Computed values

According to HSE, Sr3ScSbSe3 (P4/mmm, no. 123) has a calculated energy band gap of 0.51 eV. According to GGA-PBE, CaPb3 (Pm-3m) (on the lattice of LaPb3) has a calculated energy band gap of 0.00 eV. When unstrained CaPb3 (L1_2, Pm-3m) is measured, the band gap is 0 eV (a metal, no gap). At the r²SCAN level, calcium digermanide (CaGe2) (I41/amd, no. 141) shows a calculated energy band gap of 0.00 eV. At the GGA-PBE level, RbNbMoO6 (R3m) shows a calculated energy band gap of 2.14 eV. At the HSE06@PBE level, cubic boron monoarsenide (F-43m, no. 216) shows a calculated energy band gap of 1.83 eV. In experiments on it, the band gap is 1.82 eV (cubic (zinc blende), single crystal, 300 K, UV-visible absorption). According to B3LYP, wurtzite GaAs (P63mc) has a calculated energy band gap of 1.46 eV. In experiments on GaAs (phase not stated), the band gap is 1.42 eV (298 K, direct, intrinsic). At the HSE06@PBE level, ordered In0.5Al0.5P (P-4m2, no. 115) (on the lattice of GaAlP2) shows a calculated energy band gap of 1.95 eV. In experiments on In0.5Al0.5P (alloy, F-43m), the smallest direct gap is 2.61 eV (film, 6e+17 carriers per cm³, p-type cladding layer in laser structure, photoreflectance). According to GGA-PBEsol, ordered Ge0.5Si0.5C (P-4m2, no. 115) (+0.5% uniaxial strain along [001]) has a calculated energy band gap of 1.35 eV.